Simulation summary

Within GFN1-xTB (tight binding), SnSi4Ge5 (Imm2) (+2.25% shear strain between [100] and [001]) (remark: doubtful: the gap is so narrow that the bands may be crossed or inverted) is found to have a calculated band gap E<sub>g</sub> of 0.09 eV.
NpLiKCl<sub>6</sub> (P-31c, no. 163) was studied in HSE, where its calculated band gap E<sub>g</sub> equals 3.69 eV.
Within r²SCAN, SrAgGaAl2 (Imm2) is found to have a calculated band gap E<sub>g</sub> of 0.00 eV.
Within r²SCAN, SnRhZr (P-62c, no. 190) is found to have a calculated band gap E<sub>g</sub> of 0.00 eV.
Within HSE, Yb₂Cu(BO₃)₂ (C2/m, monoclinic) is found to have a calculated band gap E<sub>g</sub> of 0.22 eV.
C<sub>13</sub>H<sub>8</sub>ClNO<sub>3</sub> (P-1, no. 2) was studied in HSE, where its calculated band gap E<sub>g</sub> equals 2.87 eV.
LaBiO4 (C2/c) was studied in HSE, where its calculated band gap E<sub>g</sub> equals 2.45 eV.
Within evGW@r2SCAN, CsHgSbCl6 (P312) is found to have a calculated band gap E<sub>g</sub> of 5.03 eV.
BeO (Fm-3m, no. 225) was studied in HSE06@PBE, where its calculated band gap E<sub>g</sub> equals 10.34 eV. When BeO (wurtzite, P63mc) is measured, the band gap is 10.6 eV.
CoPuF5 (C2/c) was studied in HSE, where its calculated band gap E<sub>g</sub> equals 3.88 eV.
Ni<sub>4</sub>Ti<sub>2</sub>ZrHfGe<sub>4</sub> (Pm, no. 6) (strained +1.12% in shear between [010] and [001]) was studied in N12-SX (remark: doubtful: the k-points may have missed a band edge, or a crossing of bands), where its calculated band gap E<sub>g</sub> equals 0.79 eV.
NaIBr<sub>2</sub> (C2/m, no. 12) was studied in HSE, where its calculated band gap E<sub>g</sub> equals 2.40 eV.
Within HSE12, AlNi<sub>6</sub>Hf (P-6m2, no. 187) (in the HfNi<sub>6</sub>Sn lattice) is found to have a calculated band gap E<sub>g</sub> of 0.00 eV.
Within r²SCAN, PtRh<sub>2</sub> (P-3m1, no. 164) is found to have a calculated band gap E<sub>g</sub> of 0.00 eV.
RhBiS (P2<sub>1</sub>3, no. 198) was studied in HSE, where its calculated band gap E<sub>g</sub> equals 0.94 eV.
ZnCdSn2P2As2 (C2) (+3% uniaxial strain along [001], other dimensions held) was studied in r²SCAN, where its calculated band gap E<sub>g</sub> equals 0.34 eV.
Within HSE, Pt<sub>2</sub>Ca<sub>2</sub>Si (Fdd2, no. 43) is found to have a calculated band gap E<sub>g</sub> of 0.00 eV.
Within r²SCAN, CaYPd5Si2 (P4/mmm) is found to have a calculated band gap E<sub>g</sub> of 0.00 eV.
Within BLYP, AuLaO<sub>2</sub> (R-3m, no. 166) (+1.5% (0001) biaxial strain, out-of-plane dimension fixed) is found to have a calculated band gap E<sub>g</sub> of 2.88 eV.
Zn<sub>4</sub>Cu<sub>3</sub>Ag (P4/mmm, no. 123) (uniaxially strained by +0.75% along [001]) was studied in r²SCAN, where its calculated band gap E<sub>g</sub> equals 0.00 eV.
Within rSCAN, C<sub>6</sub>H<sub>3</sub>I<sub>2</sub>NO<sub>3</sub> (P-1, no. 2) is found to have a calculated band gap E<sub>g</sub> of 1.97 eV.
Within HSE, CoSI (C2/m, no. 12) is found to have a calculated band gap E<sub>g</sub> of 1.41 eV.
Within HSE, IrSnBiO<sub>6</sub> (P-31c, no. 163) is found to have a calculated band gap E<sub>g</sub> of 0.41 eV.
Al<sub>6</sub>CuAgNi<sub>2</sub> (P3m1, no. 156) was studied in vdW-DF-cx, where its calculated band gap E<sub>g</sub> equals 0.00 eV.
Within HSE, BiYO<sub>4</sub> (I4<sub>1</sub>/amd, no. 141) (in the YVO<sub>4</sub> lattice) is found to have a calculated band gap E<sub>g</sub> of 2.70 eV.
Within HSE, CsRbAg2(NO3)2F2 (P-6m2) is found to have a calculated band gap E<sub>g</sub> of 3.37 eV.
Within HLE17, ZrHf<sub>2</sub>SiC<sub>4</sub> (P3m1, no. 156) (P3m1-type order, 10% pairs of dissimilar atoms) is found to have a calculated band gap E<sub>g</sub> of 1.47 eV.
Within r2SCANh, NbCuO<sub>3</sub> (C2/m, no. 12) is found to have a calculated band gap E<sub>g</sub> of 2.00 eV. In the lab, it shows an optical gap of 2.0 eV (at an unstated temperature).
Zn4Se3S (P-43m) was studied in G0W0 with spin-orbit coupling, where its calculated band gap E<sub>g</sub> equals 2.85 eV.
Ti<sub>3</sub>ULi<sub>4</sub>S<sub>8</sub> (R-3m, no. 166) was studied in HSE, where its calculated band gap E<sub>g</sub> equals 0.17 eV.
Au2Cu2SnSb (R3m) was studied in r2SCAN+SOC, where its calculated band gap E<sub>g</sub> equals 0.00 eV.
GaN was studied in HSE, where its calculated band gap E<sub>g</sub> equals 3.25 eV. Experiment gives it a band gap of 3.44 eV (2H, direct).